La12OCl34 (space group Pm, monoclinic), site: La5 by PBEsol ΔSCF, scaled to measurement => estimated position of the lowest-energy 4f–5d absorption of trivalent cerium 3.51 eV